Calculated properties

According to r2SCAN+rVV10, Bi3ClO4 in C2/c has a heat of formation of -1.4 eV atom⁻¹.
At the HSE06 + spin-orbit coupling level, electron carriers in layered perovskite LaNaO4Ti shows a Seebeck coefficient S at T = 600 K and doping concentration 1e+18 cm⁻³ of -622 μV K⁻¹, a Seebeck coefficient S at T = 600 K and doping concentration 1e+19 cm⁻³ of -424 μV K⁻¹, a Seebeck coefficient S at T = 600 K and doping concentration 1e+20 cm⁻³ of -226 μV K⁻¹ and a Seebeck coefficient S at T = 600 K and doping concentration 1e+21 cm⁻³ of -54 μV K⁻¹.
According to r2SCAN, LaScNi2P2 in P-3m1 has a n(La 5d) per atom summed over filled states of 2.2, a n(La 4f) per atom summed over filled states of 0.2, an E_F-referenced center of mass of the occupied La 4f partial DOS of -2.05 eV, a n(Sc 3d) per atom summed over filled states of 1.9, an E_F-referenced center of mass of the occupied Sc 3d partial DOS of -2.76 eV and a n(Ni 3d) per atom summed over filled states of 8.9.
According to r2SCAN, MnTaZr2 in P4mm has a reflectivity at 450 nm of 57 %, a reflectivity at 550 nm of 57 %, a reflectivity at 633 nm of 59 % and a reflectivity at 650 nm of 59 %.
According to r2SCAN, the random-alloy phase of (Sc0.625Lu0.375)2O3 in Ia-3 has an atomic volume of 13 Å^3/atom.
At the r2SCAN+rVV10 level, C11H9F2NO3 in P21 shows an energy above the ground-state hull of 256 meV atom⁻¹, a cohesive energy (E_coh) of 5.09 eV atom⁻¹ and a ρ of 1.63 g/cm³.
According to PBEsol, K3LiIrO4 in C2/c has a maximum atom-resolved spin moment of 1.294 Bohr magnetons.
According to BLYP+U, BeSe3Zn2 in Imm2 has a static relative permittivity of 10.
At the r2SCAN0 level, Br3Ga in P21/c shows a computed min. direct gap of 5.74 eV.
At the r2SCAN shifted to the HSE06 gap level, TlAsF4 in C2 shows a direct absorption onset at α = 1 μm⁻¹ of 5.80 eV, a computed E_onset − E_g of 0.10 eV, a direct absorption onset at α = 10 μm⁻¹ of 6.23 eV, a direct contribution to the absorption coefficient at 589 nm of 0.00 per μm and a photovoltaic efficiency limit of a 0.5 μm film from direct optical transitions of 0.0 %.
According to HSE06, Ba3O6PrRh in R-3c (remark: 4f levels left out) has a computed min. direct gap of 3.64 eV.
At the r2SCAN+rVV10 level, a neutral Tl vacancy in TlBiTe2 in R-3m (Tl-rich) shows a defect formation energy of 1.0 eV.
At the DD-RSH-CAM level, Si(S) in olivine-type Mg2S4Si in Pnma (Wyckoff position 8d at (0.17, 0.52, 0.25)) (remark: further charges may be stable) shows a (−1/0) CTL above the VBM of 3.06 eV, a (−1/0) CTL below the CBM of 1.73 eV, a (−2/−1) CTL above the VBM of 3.87 eV and a (−2/−1) CTL below the CBM of 0.92 eV.
According to r2SCAN+rVV10, CCl4 in P21/c has a n(C 2p) per atom summed over filled states of 2.8, a n(Cl 3p) per atom summed over filled states of 5.0 and a Cl 3p-band center vs. VBM (occupied states) of -1.88 eV.
At the r2SCAN+rVV10 level, gamma-In2Se3 in P61 shows an In root mean square displacement (1D RMSD) at 298 K of 0.133 Å and a Se root mean square displacement (1D RMSD) at 298 K of 0.126 Å.
At the r2SCAN level, B4O12SrY3 in R32 shows a C11 of 205 GPa, a C12 of 111 GPa, a C13 of 82.4 GPa, a C33 of 122 GPa, a C44 of 31.8 GPa and a C14 of 26.7 GPa.
At the r2SCAN+D3 level, cubic Laves phase PrPt2 shows a lattice parameter along the a axis of 7.751 Å. Experiment gives PrPt2 (Fd-3m) a = 7.709 Å (diffraction).
At the r2SCAN+rVV10 level, Pnma SrRuO3(100) on P-43m Cu3VS4(110) shows a shortest interatomic distance across the interface of 1.93 Å and a potential step due to the interface dipole of -0.89 eV.
According to r2SCAN, a (0001) slab of 6H-perovskite Ba3Ir2NiO9 (outermost layer Ni, subsurface BaO3) has a work function φ of 4.2 eV.
According to HSE06, AgAu2NiPd2 in P3m1 (remark: doubtful) has a heat of formation of -0.1 eV atom⁻¹.
According to SevenNet-0 (machine-learned potential), GeIn2Ni3 in P6/mmm has a Hill shear modulus of 29.20 GPa, an E_VRH of 81.10 GPa, a c11 of 172.0 GPa, a c12 of 119.3 GPa, a c13 of 84.82 GPa and a c33 of 175.8 GPa.
At the r2SCAN level, BaCrF6 in R-3m (+0.5% (0001) biaxial strain) shows an atomic volume of 14 Å^3/atom. In the lab, unstrained BaCrF6 (R-3m) shows a volume of 13.83 Å³/atom (diffraction).
According to r2SCAN, a (10-1) slab of CaO3Se in P21/c (outermost layer O, subsurface O and CaO) has a computed band gap at the surface of 4.39 eV.
At the HSE06 level, AgCuIn2Te4 in I-4 (3 GPa) shows an atomic volume of 30 Å^3/atom.